Crystal & Symmetry & Case & Functional & Mean atomic volume [Å³/atom] & experiment \\
\hline
Mg$_{4}$PdPt & I422, tetragonal & - & r2SCAN & 18.7 & - \\
Ge$_{4}$SO$_{7}$ & R3, rhombohedral & - & MACE-MPA-0 (machine-learned potential) & 10.3 & - \\
Ti4InSiC2 & P-6m2, #187 & - & MS1 & 14.0 & - \\
Sr$_{2}$HgAsSb & Cmc2$_{1}$, orthorhombic & ε$_{biax}$ = -0.5% in the (001) plane & PET-OMAD-S (machine-learned potential) & 29.9 & - \\
InAlN2 & Pmc21 & - & r2SCAN & 12.8 & - \\
C6H12N3OP & R3m & at 4 GPa & PET-OMat-S+D3(BJ) (machine-learned potential) & 6.6 & C6H12N3OP (R3m) at ambient pressure: volume 7.89 Å³/atom (diffraction) \\
Pr2CuBi4 & P-4m2 & - & r²SCAN+rVV10 & 28.9 & - \\
CaLa$_{2}$Nb$_{2}$O$_{9}$ & I4/mmm, tetragonal & - & HSE06 & 13.7 & - \\
BeCd$_{2}$ZnTe$_{4}$ & R3m, rhombohedral & - & PBEsol & 29.5 & - \\
Ta4Ti3 & P6/mmm & - & HSE06 & 17.8 & - \\
Ni$_{7}$Pt$_{4}$ & P$\bar{1}$, triclinic & - & r2SCAN & 12.6 & - \\
Hf$_{4}$Os$_{3}$Zn & Im$\bar{3}$m, cubic & - & r2SCAN & 17.2 & - \\